Compound & Symmetry & Case & Theory & Remark & Result & experimental value \\
\hline
TiTaSnC & P$\bar{6}$m2, No. 187 & - & r²SCAN & - & energy above the convex hull 58 meV/atom; E$_{coh}$ 6.48 eV/atom; DOS at the Fermi level 0.55 per eV per atom; Sommerfeld parameter γ from the bare DOS at E$_{F}$ 5.20 mJ/(mol K²); density ρ 9.86 g/cm3; formation enthalpy with spin-orbit coupling -0.604 eV/atom & - \\
KNa$_{2}$GaO$_{3}$ & Pnma, No. 62 & - & r²SCAN & - & C$_{V}$ at 50 K 30.8 J/(mol K); C$_{V}$ at 100 K 78.4 J/(mol K); C$_{V}$ at 200 K 127.4 J/(mol K); C$_{V}$ at 298 K 147.7 J/(mol K); C$_{V}$ at 600 K 166.6 J/(mol K); C$_{V}$ at 1000 K 171.5 J/(mol K) & - \\
LaZnIn$_{2}$ & Cmcm, No. 63 & - & r²SCAN & - & energy above the convex hull 101 meV/atom; E$_{coh}$ 3.02 eV/atom; DOS at the Fermi level 0.47 per eV per atom; Sommerfeld parameter γ from the bare DOS at E$_{F}$ 4.40 mJ/(mol K²); density ρ 7.25 g/cm3 & - \\
amorphous Hf$_{21}$Sc$_{9.7}$Si$_{6.9}$Al$_{2.8}$O$_{29.8}$N$_{29.8}$ & - & - & r²SCAN+rVV10 & a learned potential made the glass & vibrational entropy at 300 K 2.18 k_B per atom; zero-point energy per atom 76.5 meV/atom & - \\
ordered Ba$_{0.5}$Sr$_{0.5}$Pt$_{4}$B & P6/mmm, No. 191 & - & r²SCAN & - & energy above the convex hull 59 meV/atom; E$_{coh}$ 5.78 eV/atom; DOS at the Fermi level 0.43 per eV per atom; Sommerfeld parameter γ from the bare DOS at E$_{F}$ 6.06 mJ/(mol K²); density ρ 14.64 g/cm3; formation enthalpy with spin-orbit coupling -0.609 eV/atom & - \\
Ca$_{4}$Pd$_{3}$Si & Pmm2, No. 25 & - & r²SCAN & - & energy above the convex hull 80 meV/atom; E$_{coh}$ 3.81 eV/atom; DOS at the Fermi level 0.45 per eV per atom; Sommerfeld parameter γ from the bare DOS at E$_{F}$ 8.48 mJ/(mol K²); density ρ 4.36 g/cm3 & - \\
La3Ni2Zn9 & Immm & - & r²SCAN & - & energy above the convex hull 61 meV/atom; E$_{coh}$ 2.78 eV/atom; DOS at the Fermi level 0.54 per eV per atom; Sommerfeld parameter γ from the bare DOS at E$_{F}$ 17.6 mJ/(mol K²); density ρ 7.22 g/cm3 & - \\
Na$_{2}$CuVO$_{4}$ & Pmn2$_{1}$, No. 31 & - & r²SCAN, harmonic & - & ω$_{upper}$/ω$_{lower}$ of the lowest phonon gap (r2SCAN, 1 if none) 1.04; DFT-r2SCAN zero point energy 60.6 meV/atom; DFT (r2SCAN) vibrational entropy at T = 298 K 188.0 J/(mol K) & - \\
Sc2RuCo & Fm-3m & - & PBEsol+DMFT & - & Sommerfeld coefficient γ 6.232 mJ/(mol K²) & - \\
Zr2Ni2Sn & Cmmm & +1.5% biaxial strain in the (010) plane, other dimensions held & PBEsol+DMFT & - & Sommerfeld coefficient γ 8.220 mJ/(mol K²) & - \\
HfRhPtIn & I$\bar{4}$m2, No. 119 & - & PBEsol+DMFT & - & Sommerfeld coefficient γ 1.948 mJ/(mol K²) & - \\
La12Si5Bi & Immm & - & r²SCAN & - & energy above the convex hull 29 meV/atom; E$_{coh}$ 4.67 eV/atom; DOS at the Fermi level 0.68 per eV per atom; Sommerfeld parameter γ from the bare DOS at E$_{F}$ 29.0 mJ/(mol K²); density ρ 6.06 g/cm3; formation enthalpy with spin-orbit coupling -0.627 eV/atom & - \\
CaPd$_{2}$As$_{2}$ & I4/mmm, No. 139 & - & r²SCAN, quasi-harmonic to first order, at constant pressure, with the electrons' part, if any & - & heat capacity at constant pressure at 300 K (r2SCAN) 126.0 J/(mol K) & heat capacity = 123 J/(mol K) (300 K, relaxation calorimetry) \\
Nb3VRu4 & P4/mmm & - & r²SCAN & - & energy above the convex hull 58 meV/atom; E$_{coh}$ 6.40 eV/atom; DOS at the Fermi level 0.87 per eV per atom; Sommerfeld parameter γ from the bare DOS at E$_{F}$ 16.32 mJ/(mol K²); density ρ 10.01 g/cm3 & - \\
ordered Ga$_{0.2}$Al$_{0.8}$P & Imm2, No. 44 & - & r²SCAN & - & vibrational contribution to the entropy at 50 K 2.2 J/(mol K); vibrational contribution to the entropy at 100 K 9.8 J/(mol K); vibrational contribution to the entropy at 200 K 27.6 J/(mol K); vibrational contribution to the entropy at 298 K 42.6 J/(mol K); vibrational contribution to the entropy at 600 K 74.2 J/(mol K); vibrational contribution to the entropy at 1000 K 98.8 J/(mol K) & - \\
Sc$_{3}$GaO & C2/c, No. 15 & - & r²SCAN & - & energy above the convex hull 86 meV/atom; E$_{coh}$ 5.11 eV/atom; DOS at the Fermi level 0.40 per eV per atom; Sommerfeld parameter γ from the bare DOS at E$_{F}$ 4.75 mJ/(mol K²); density ρ 4.11 g/cm3 & - \\
SrCO$_{3}$ & P6$_{3}$/m, No. 176 & - & a learned potential, harmonic, at constant volume, without any electrons' part, on a structure that the potential relaxed and DFT didn't & - & harmonic vibrational heat capacity at T = 298 K using a machine-learning force field (MLFF) 81.0 J/(mol K) & SrCO3 (strontianite, Pnma): heat capacity = 19.46 cal/(mol K) (298 K) \\
Ca2Pd2CoNiP4 & C222 & - & PBEsol+DMFT & - & Sommerfeld coefficient γ 27.62 mJ/(mol K²) & - \\
wurtzite InAs & P6$_{3}$mc, No. 186 & - & PET-OMAD-S (machine-learned potential) & - & entropy at 298.15 K 79.58 J/(mol K) & InAs (F-43m): standard entropy = 75.7 J/(mol K) (single crystal, 298 K) \\
Y2Pd7Al12 & P-6 & - & r²SCAN & - & energy above the convex hull 31 meV/atom; E$_{coh}$ 4.62 eV/atom; DOS at the Fermi level 0.20 per eV per atom; Sommerfeld parameter γ from the bare DOS at E$_{F}$ 10.1 mJ/(mol K²); density ρ 5.93 g/cm3 & - \\
MgZn$_{2}$F$_{6}$ & P4$_{2}$/mnm, No. 136 & - & r²SCAN & - & C$_{V}$ at 50 K 28.8 J/(mol K); C$_{V}$ at 100 K 86.4 J/(mol K); C$_{V}$ at 200 K 159.3 J/(mol K); C$_{V}$ at 298 K 189.9 J/(mol K); C$_{V}$ at 600 K 215.1 J/(mol K); C$_{V}$ at 1000 K 220.5 J/(mol K) & - \\
FePt$_{5}$Ga$_{2}$ & Cmmm, No. 65 & - & r²SCAN & - & energy above the convex hull 17 meV/atom; E$_{coh}$ 5.34 eV/atom; DOS at the Fermi level 0.27 per eV per atom; Sommerfeld parameter γ from the bare DOS at E$_{F}$ 5.04 mJ/(mol K²); density ρ 16.55 g/cm3; formation enthalpy with spin-orbit coupling -0.471 eV/atom & - \\
B1 CrC & - & - & PBEsol+DMFT & - & Sommerfeld coefficient γ 9.234 mJ/(mol K²) & - \\
GaB2NAs2 & P3m1 & - & GGA-PBEsol & - & minimum optical phonon frequency ω$_{min}$ at the Γ point (imaginary modes negative) 104.1 1/cm; average linear thermal expansion coefficient at 300 K 4.536 ppm/K; linear thermal expansion coefficient perpendicular to the c axis at 300 K 4.865 ppm/K; α$_{c}$ at 300 K 3.879 ppm/K; Grüneisen parameter at 300 K 0.868; isobaric heat capacity at 300 K 105.60 J/(mol K) & - \\